Calculated properties

Calculations on rock-salt CaO (Fm-3m) with vdW-DF-cx yield an enthalpy of formation of -3.14 eV atom⁻¹. In the lab, it shows a formation enthalpy of -635.09 kJ/mol, or -3.2911 eV/atom (lime, 298 K, calorimetry). With r²SCAN, we obtain for Ba2Ga4PdPt3 (P-4m2) an enthalpy of formation of -0.85 eV atom⁻¹. With optB86b-vdW, we obtain for Au2Ti (I4/mmm) an enthalpy of formation of -0.47 eV atom⁻¹. Calculations on CaO4Ru (I41/amd) with SevenNet-l3i5 (machine-learned potential) yield an enthalpy of formation of -1.59 eV atom⁻¹. Calculations on MoTe2 (molybdenum(IV) telluride) (P63mc) with MACE-MPA-0 (machine-learned potential) (remark: doubtful: it includes the strain energy of another functional's geometry) yield an enthalpy of formation of -0.15 eV atom⁻¹. When MoTe2 (P21/m) is measured, the formation enthalpy is -84 kJ/mol (powder, 298.15 K, quoted from O'Hare and Hope). With r²SCAN, we obtain for V2Co21B6 (Fm-3m) an enthalpy of formation of -0.17 eV atom⁻¹. Calculations on MnTi (P4/nmm) with BEEF-vdW (remark: doubtful: it relaxed to a cell whose proportions differ from the given one's by over 8%) yield an enthalpy of formation of -0.06 eV atom⁻¹. With r²SCAN, we obtain for C2TeZr3 (P-3m1) an enthalpy of formation of -0.98 eV atom⁻¹. Calculations on InS3Si (P-31m) with r²SCAN yield an enthalpy of formation of -0.72 eV atom⁻¹. With r²SCAN, we obtain for Al4Pd5Zr (P4/mmm) an enthalpy of formation of -0.85 eV atom⁻¹. With r2SCAN+U+rVV10, we obtain for MnO6Sn2 (Pbcn) an enthalpy of formation of -1.91 eV atom⁻¹. Calculations on LaMn2Pt3 (P6/mmm) with r²SCAN yield an enthalpy of formation of -0.85 eV atom⁻¹.